Simulation summary

N1 O3 Sr2 Ta1 (space group Cmcm, orthorhombic) | hybrid DFT (HSE06) (remark: without LO-TO splitting) | highest Γ-point phonon frequency 1005 cm⁻¹
Mg3 O6 W1 (space group R-3, rhombohedral) | DFT (r2SCAN) (remark: without LO-TO splitting) | highest Γ-point phonon frequency 860 cm⁻¹
Hf2SnV2Se10 (space group P-3m1) | DFT (LDA) (remark: without LO-TO splitting) | highest Γ-point phonon frequency 275 cm⁻¹
Co1 In2 Sc3 (space group P4/mmm, tetragonal), +2.4% equibiaxial strain in (110) | DFT-PBEsol (remark: without LO-TO splitting) | highest Γ-point phonon frequency 258 cm⁻¹
Cd1 S7 Zn6 (space group R3m, rhombohedral) | DFT-PBEsol (remark: without LO-TO splitting) | highest Γ-point phonon frequency 345 cm⁻¹
Ni1 O1 Zr3 (space group Cmcm, orthorhombic), +2% equibiaxial strain in (001) | hybrid DFT (HSE06) (remark: without LO-TO splitting) | highest Γ-point phonon frequency 404 cm⁻¹
Ge1 O5 Sr1 Ti1 (space group P21/c, monoclinic) | DFT (r2SCAN) (remark: without LO-TO splitting) | highest Γ-point phonon frequency 880 cm⁻¹
beta-bismuth sesquioxide | DFT (r2SCAN) (remark: without LO-TO splitting) | highest Γ-point phonon frequency 634 cm⁻¹
CdZnSeTe (space group P3m1), -4.5% biaxial strain in the (0001) plane, other dimensions held | Stillinger-Weber (force field) (remark: without LO-TO splitting) | highest Γ-point phonon frequency 337 cm⁻¹
Sc3HfSb2C2 (space group P3m1) | DFT-PBEsol (remark: without LO-TO splitting) | highest Γ-point phonon frequency 528 cm⁻¹
Cd1 I4 Na2 (space group I-42m, tetragonal) | hybrid DFT (HSE06) (remark: without LO-TO splitting) | highest Γ-point phonon frequency 148 cm⁻¹
Pb3 S4 Sn1 (space group R-3m, rhombohedral), P = 8 GPa | DFT (LDA) (remark: without LO-TO splitting) | highest Γ-point phonon frequency 265 cm⁻¹
stibnite (diantimony trisulfide), +4.5% equibiaxial strain in (001) | PET-OMat-S+D3(BJ) (machine-learned potential) (remark: without LO-TO splitting) | highest Γ-point phonon frequency 319 cm⁻¹
Nb2Ni3 (space group I4/mmm) | PET-OMat-S (machine-learned potential) (remark: without LO-TO splitting) | highest Γ-point phonon frequency 229 cm⁻¹
USnS (space group P4/nmm) | DFT-PBEsol (remark: without LO-TO splitting) | highest Γ-point phonon frequency 265 cm⁻¹
S1 Se1 Si1 (space group C2/m, monoclinic), -4.5% biaxial strain parallel to (001), zero out-of-plane strain | r²SCAN+D3(BJ) (remark: without LO-TO splitting) | highest Γ-point phonon frequency 600 cm⁻¹
Cu3 F12 Sb1 (space group Im-3m, cubic) | DFT (r2SCAN) (remark: has imaginary modes; without LO-TO splitting) | highest Γ-point phonon frequency 697 cm⁻¹
tungstia (WO3) (space group P-421m, tetragonal), -2.25% biaxial strain parallel to (100), zero out-of-plane strain | PET-OMat-S (machine-learned potential) (remark: without LO-TO splitting) | highest Γ-point phonon frequency 995 cm⁻¹
Ca8SnGeP2 (space group I4/mmm), at 3 GPa | DFT (r2SCAN) (remark: without LO-TO splitting) | highest Γ-point phonon frequency 249 cm⁻¹
RbAuF6 (space group R-3) | SevenNet-0 (machine-learned potential) (remark: without LO-TO splitting) | highest Γ-point phonon frequency 549 cm⁻¹
Ga2 Ru1 (space group Fddd, orthorhombic) | PET-OMAD-S (machine-learned potential) (remark: without LO-TO splitting) | highest Γ-point phonon frequency 280 cm⁻¹
Ti2FeIr2PdAl2 (space group P-4m2) | SevenNet-l3i5 (machine-learned potential) (remark: without LO-TO splitting) | highest Γ-point phonon frequency 316 cm⁻¹
Cu1 Hf4 Mn1 (space group P4/mmm, tetragonal) | PET-OMat-S (machine-learned potential) (remark: without LO-TO splitting) | highest Γ-point phonon frequency 186 cm⁻¹
Pt8 Ti1 (space group I4/mmm, tetragonal) | DFT (r2SCAN) (remark: without LO-TO splitting) | highest Γ-point phonon frequency 218 cm⁻¹
InB3AsSb3 (space group Amm2) | MACE-MPA-0 (machine-learned potential) (remark: without LO-TO splitting) | highest Γ-point phonon frequency 422 cm⁻¹
Rh3 Ti1 (space group Pm-3m, cubic), +1.5% axial strain in the [001] direction | DFT-PBEsol (remark: without LO-TO splitting) | highest Γ-point phonon frequency 223 cm⁻¹
Au1 Ca1 Cu1 Ge2 (space group I-4m2, tetragonal) | DFT (r2SCAN) (remark: without LO-TO splitting) | highest Γ-point phonon frequency 243 cm⁻¹
LaTiCu2Ni2 (space group P-3m1) | PET-OMat-S (machine-learned potential) (remark: without LO-TO splitting) | highest Γ-point phonon frequency 242 cm⁻¹
Br4 Li1 Na1 Sr1 (space group Cm, monoclinic), P = 4 GPa | DFT (r2SCAN) (remark: without LO-TO splitting) | highest Γ-point phonon frequency 275 cm⁻¹
Ir2 Mg1 Pb2 (space group Pmmn, orthorhombic) | PET-MAD-S 1.6 (machine-learned potential) (remark: without LO-TO splitting) | highest Γ-point phonon frequency 276 cm⁻¹
C1 Hf6 N1 O1 (space group P312, trigonal), -4.5% [1-100] uniaxial strain, lateral dimensions fixed | DFT-PBEsol (remark: without LO-TO splitting) | highest Γ-point phonon frequency 657 cm⁻¹
zircon-type lutetium vanadate (space group I41/amd, tetragonal), +1.2% axial strain in the [001] direction | DFT (r2SCAN) (remark: without LO-TO splitting) | highest Γ-point phonon frequency 919 cm⁻¹; vs lab value: unstrained LuVO4 (I41/amd): highest zone-centre phonon 901 cm⁻¹ (Raman)